Q: What does r2SCAN+rVV10 give for Sr3InAs3 (Pnma)?
A: The mean net atomic charge of Sr from Bader analysis is 1.42 e, the mean net atomic charge of In from Bader analysis is 0.57 e and the mean net atomic charge of As from Bader analysis is -1.61 e.

Task: estimate the r2SCAN+U result for triclinic SrCaFe(PO4)2 (P-1, triclinic) (calculated at 600 K).
Answer: phonon frequency below which 50% of the heat is carried 53 cm-1 and phonon frequency below which 90% of the heat is carried 201 cm-1

Q: What does r2SCAN+U shifted to the HSE06 gap give for monoclinic Ba2PrWO6 (C2/m, monoclinic) (remark: 4f levels left out)?
A: The computed excess of the optical onset over the energy gap is 1.57 eV, the direct-transition absorption onset at α = 10 × 10⁴ cm⁻¹ is 2.58 eV, the 589 nm absorption coefficient due to k-conserving transitions is 0.33 per μm and the theoretical maximum power conversion efficiency of a 0.5 μm thick solar cell from direct absorption is 7.2 %.

Q: What does mBEEF give for double perovskite barium iron molybdenum oxide?
A: The magnetic moment per atom is 0.40 Bohr magnetons per atom.
Experimentally, it has a saturation moment per atom of 0.36 μB (powder, SQUID magnetometry).

Q: What does r2SCAN give for orthorhombic CuAuGa (Ama2, orthorhombic) (remark: metallic, and in good metals electrons carry most of the heat)?
A: The bulk-to-shear modulus ratio is 5.71, the longitudinal sound velocity is 3.55 km s⁻¹, the speed of sound (transverse waves) is 1.34 km s⁻¹, the average sound speed v_avg is 1.52 km s⁻¹, the characteristic Debye temperature Θ is 184 K and the minimum phonon thermal conductivity is 0.57 W/(m K).

Task: estimate the rev-vdW-DF2 result for trigonal NiAl5 (P-3m1, trigonal).
Answer: atomic volume 15.1 Å³/atom

Task: estimate the r2SCAN+U shifted to the HSE06 gap result for tetragonal Cs2VF4 (I4/mmm, tetragonal).
Answer: index of refraction at 589 nm for light polarized perpendicular to the c-axis 1.59 and refractive index along the c axis at 589 nm 1.60

Task: estimate the HSE12 result for triclinic Ag2HgGeSOTe2 (P1, triclinic).
Answer: electron band mass 0.11 m0

Q: What does r2SCAN give for cubic BaSrMgWO6 (F-43m, cubic)?
A: The density ρ is 6.82 g/cm^3, the E_hull (compound itself excluded from the hull) is 11 meV per atom and the cohesive energy E_c is 6.06 eV per atom.

Q: What does HSE06 give for H_i in orthorhombic CsNaTiO3 (Cmcm, orthorhombic)?
A: The trap level E_t − E_v (+/−) is 4.19 eV and the trap depth E_c − E_t (+/−) is 0.97 eV.

Task: estimate the r2SCAN result for HfNbFe3Rh (R3m).
Answer: magnetic moment per atom 0.00 Bohr magnetons per atom

Task: estimate the r2SCAN+rVV10 result for trigonal NaMn(SCN)3·3H2O (P-3, trigonal).
Answer: second-order elastic constant C15 1.2 GPa

Q: What does r2SCAN+rVV10 give for triclinic C14H12ClNO2 (P-1, triclinic)?
A: The average Bader volume of C is 9.9 Å^3, the average Bader volume of H is 5.9 Å^3, the average Bader volume of O is 16.6 Å^3, the average Bader volume of N is 13.9 Å^3 and the average Bader volume of Cl is 30.4 Å^3.

Task: estimate the r2SCAN+D3(BJ) result for 1T-tantalum disulphide (under uniaxial strain of -1% in the [11-20] direction).
Answer: lattice constant a 3.362 angstrom, lattice constant c 5.925 angstrom, density ρ 7.062 g/cm^3, avg. NN distance r_NN 2.461 angstrom, min. Ta–1NN distance 2.461 angstrom and longest center-to-vertex distance in the Ta coordination polyhedron 2.466 angstrom
Measurements on unstrained TaS2 (1T, P-3m1) find a = 3.365, c = 5.853 Å (subcell, modified by charge density waves). Measurements on unstrained TaS2 (1s, P-3m1) find a density of 7.16 g/cm³ (x-ray).

Q: What does r2SCAN give for tetragonal Zr2AgIn (P4/mmm, tetragonal)?
A: The atomic volume is 20.8 Å³/atom.

Task: estimate the r2SCAN result for CaCuAu (C2/m).
Answer: ρλ figure of merit along the worst transport axis 20.5 ×10⁻¹⁶ Ω m²

Q: What does r2SCAN give for orthorhombic YSc5Mg6 (Immm, orthorhombic)?
A: The 4d-projected electron count per Y site in the occupied bands is 2.7, the band center ε_4d − E_F of occupied Y states is -1.12 eV, the 3d-projected electron count per Sc site in the occupied bands is 2.0 and the band center ε_3d − E_F of occupied Sc states is -0.90 eV.

Q: What does r2SCAN give for 119Sn Mössbauer spectroscopy of monoclinic CsK3Mg2Sn2 (Pm, monoclinic)?
A: The average isomer shift relative to CaSnO3 or SnO2 is 2.08 mm/s.

Task: estimate the r2SCAN+rVV10 result for a tetragonal W5Si3(110)/orthorhombic Li2PdO2(001) junction.
Answer: minimum interfacial distance 1.71 angstrom and interface dipole (ID) 1.45 eV

Q: What does r2SCAN with HSE06 band edges give for K_Ba in orthorhombic BaSr3O4 (Cmmm, orthorhombic) (remark: further charges may be stable)?
A: The zero-phonon energy for electron capture at a centre of charge 0 is 3.52 eV, the relaxation energy for electron capture in charge state 0 is 0.81 eV, the mean phonon energy ħω for electron capture at q = 0 is 36 meV, the lower limit of the Huang-Rhys parameter for electron capture at q = 0 is 22.8, the configuration-coordinate crossing-point barrier for electron capture by the 0 charge state is 2.24 eV and the emission maximum assuming radiative electron capture by a center of charge 0 is 2.70 eV.

Q: What does r2SCAN give for tetragonal Sr2Zn3Al4Si (P-4m2, tetragonal)?
A: The N_4d(E_F) of Sr in states/(eV·Sr atom) is 0.33, the N_3d(E_F) of Zn in states/(eV·Zn atom) is 0.010, the N_3p(E_F) of Al in states/(eV·Al atom) is 0.32 and the N_3p(E_F) of Si in states/(eV·Si atom) is 0.18.

Task: estimate the MACE-MPA-0 (machine-learned potential) result for tetragonal AgFeRh4Al2 (P4/mmm, tetragonal).
Answer: formation energy -0.48 eV per atom

Q: What does r2SCAN give for SrPd2Ag2Al (Cmmm)?
A: The ρλ figure of merit along the worst transport axis is 19.3 ×10⁻¹⁶ Ω m².

Q: What does PET-MAD-S 1.6 (machine-learned potential) give for tetragonal ZnSc2ZrN4 (I-4, tetragonal)?
A: The formation energy is -1.47 eV per atom.